{"compound": "AgGa₂Si₂As₅", "space_group": "C2", "system": "temperature: 300, grain: 50", "method": "Boltzmann equation in PET-MAD, on a structure that the potential relaxed and DFT didn't", "coherence (tunnelling) conductivity normalised to total κL at room temperature (BTE, MLIP force constants) [%]": 1.41, "fraction of the scattering of heat-carrying phonons arising from four-phonon (4ph) processes at room temperature in a Boltzmann transport calculation with a machine learning interatomic potential (MLIP) [%]": 9.4, "MFP below which phonons contribute 50% of κ_lat at room temperature (ML potential, BTE) [nm]": 161.4, "phonon thermal conductivity along a at room temperature from the BTE with MLIP force constants [W/m-K]": 6.39, "κph,b (300 K, MLIP + BTE) [W/m-K]": 5.84, "lattice thermal conductivity κL in the c direction at room temperature from the phonon BTE with a machine learning interatomic potential [W/m-K]": 6.51}
{"compound": "β-TaON", "space_group": "P21/c", "system": "N vacancy", "method": "r2SCAN with HSE06 band edges", "remark": "further charges may be stable", "transition level (3+/+) above Ev [eV]": 1.75, "transition level (3+/+) below Ec [eV]": 1.37}
{"compound": "Ga2GeV12S24", "space_group": "Imm2", "method": "r2SCAN", "conduction-band effective mass [m_e]": 2.80}
{"compound": "Rb₂AgVS₄", "space_group": "Fddd", "system": "structure from r2SCAN with the rVV10 vdW correction", "method": "CAM-B3LYP", "theoretical smallest valence-to-conduction band separation at the same k-point [eV]": 5.28}
{"compound": "Pb₂₃GeO₂₄", "space_group": "Amm2", "method": "HSE06+D3", "V/N [Å3/atom]": 18.8}
{"compound": "ZrTi₂PtO", "space_group": "I4/mcm", "method": "HSE06", "theoretical energy band gap [eV]": 0.00}
{"compound": "Cs₆TeSO₈F₂", "space_group": "F4̄3m", "system": "ε_biax = +3% in the (111) plane", "method": "LAK", "theoretical energy band gap [eV]": 2.92}
{"compound": "LiEu4Ti3O12", "space_group": "P-1", "method": "r2SCAN", "saturation magnetization [T]": 1.25, "spin polarization at the Fermi level [%]": 100}
{"compound": "MnMo2Cl10", "space_group": "P-1", "method": "r2SCAN+U+rVV10", "V/N [Å3/atom]": 24.6}
{"compound": "PdSeS", "space_group": "P2₁2₁2₁", "method": "r2SCAN+rVV10 and r2SCAN", "directionally averaged high-frequency permittivity": 13.31}
{"compound": "NaS2", "space_group": "I-42d", "system": "(110) surface", "method": "r2SCAN", "surface energy σ [J m-2]": 0.32}
{"compound": "Cd2LaPt", "space_group": "Cmcm", "method": "PET-OMat-S (machine-learned potential)", "formation energy per atom [eV/atom]": -0.69}
{"compound": "Hf₄CoNiAs₂", "space_group": "Pm", "method": "r2SCAN", "plasma frequency [eV]": 2.52, "square root of the mean-square Fermi velocity [×10⁵ m/s]": 3.07, "product of resistivity and mean free path [×10⁻¹⁶ Ω m²]": 25.4, "minimum plasma frequency [eV]": 2.17, "maximum Drude plasma frequency [eV]": 2.97, "ρλ product along the best axis [×10⁻¹⁶ Ω m²]": 19.2}
{"compound": "Sr₃Au₂Sb₂", "space_group": "C2/m", "method": "r2SCAN+rVV10", "reflectance (λ = 450 nm) [%]": 47, "reflectance (λ = 550 nm) [%]": 34, "reflectance (λ = 633 nm) [%]": 31, "reflectance (λ = 650 nm) [%]": 32}
{"compound": "MnCr2O4", "space_group": "Fd-3m", "experimental value": "bulk modulus 199.2 GPa (powder, synchrotron XRD in diamond-anvil cell to 9 GPa)", "method": "r2SCAN+U", "bulk modulus [GPa]": 187}
{"compound": "trigonal SnS₂(0001)/apatite Ca₅P₃O₁₂F(0001) stack", "method": "r2SCAN+rVV10", "ideal work of separation (W_sep) [J m-2]": 0.293, "shortest interatomic distance across the interface [Å]": 3.04, "interface dipole potential [eV]": 0.0433}